First-principles data

* tetragonal Mg2ScSn in No. 123: DFT (LDA) E_f -0.44 eV atom⁻¹
* cubic CaWF6 in No. 225: DFT (LDA) E_f -3.21 eV atom⁻¹
* monoclinic LaY4LuO9 in No. 8: DFT-PBEsol conduction-band effective mass 1.05 m_e
* hexagonal baria (BaO) in No. 176: DFT-PBEsol arithmetic mean of the Voigt and Reuss shear moduli 7.36 GPa, polycrystalline Young's modulus (Hill) 20.74 GPa, energy per atom referenced to the P63/mmc structure 116.8 meV per atom, νH 0.410, polycrystalline longitudinal elastic wave velocity vl 3.417 km s⁻¹ [lab value: BaO (Fm-3m): shear modulus = 35.4 GPa, Poisson's ratio = 0.297 (isotropic average of measured elastic constants); BaO (rock salt, Fm-3m): longitudinal speed of sound = 4.528 km/s (296 K, adiabatic, Hill average of single-crystal constants, ultrasonic pulse)]
* monoclinic AcCuSeS in No. 14: DFT (r2SCAN) calculated band gap 1.24 eV
* Ti5Au2Al in I4/mmm, (100) surface, 8.0 Å film: DFT-PBEsol electronic density of states near the Fermi level (within about 0.2 eV) 1.210 states/eV per atom
* hcp yttrium: DFT (r2SCAN) maximum local magnetic moment 0.41 μ_B, magnetization 0.24 T, modulus of the electron spin polarization P(EF) 8 %, magnetic energy difference ΔE = E_other − EFM (lowest-energy other order) 6 meV per magnetic atom
* tetragonal Y2MgIr in No. 123: DFT (r2SCAN) Y-4d N(EF) per eV per Y atom 0.66, Ir-5d N(EF) per eV per Ir atom 0.63
* kagome Fe3Sn2 in No. 166: HSE06, corrected for spin-orbit coupling E_f 0.00 eV atom⁻¹
* orthorhombic Ca4Au3Ge in No. 25: DFT (r2SCAN) wavelength of the reflectance dip 450 nm, reflectance at the dip minimum 38 %
* W0.762Mo0.238Si2 in No. 139, random-alloy phase: DFT (r2SCAN) E_f -0.35 eV atom⁻¹
* amorphous Fe53Co33Y14: DFT (r2SCAN) (remark: a learned potential made the glass; this method failed its lab check) lattice component of the thermal conductivity at 300 K 0.72 W/(m K)